DFT results

crystal, symmetry, system, method, calculated VBM–CBM gap [eV], measured
Al3AsNP, P3m1, -0.5% biaxial strain in the (11-20) plane, LDA, 0.00, -
C4HfTa3, Cmmm, -, PBEsol, 0.00, -
Cs4La3O8Y, R-3m, -, r2SCAN, 2.90, -
Ca2MgAl2Si3O12, P-1, -, r2SCAN, 5.86, -
Sr3NBi, Pm-3m, -, HSE06, 0.89, "band gap 0.89 eV (powder, diffuse reflectance)"
CGeSi8, R3m, -4.5% uniaxial strain along [11-20], LDA, 0.00, -
Ag2BaMgPd2, P-3m1, -, r2SCAN, 0.00, -
Cr2Cs2Se6U, C2/m, -, HSE06, 1.75, -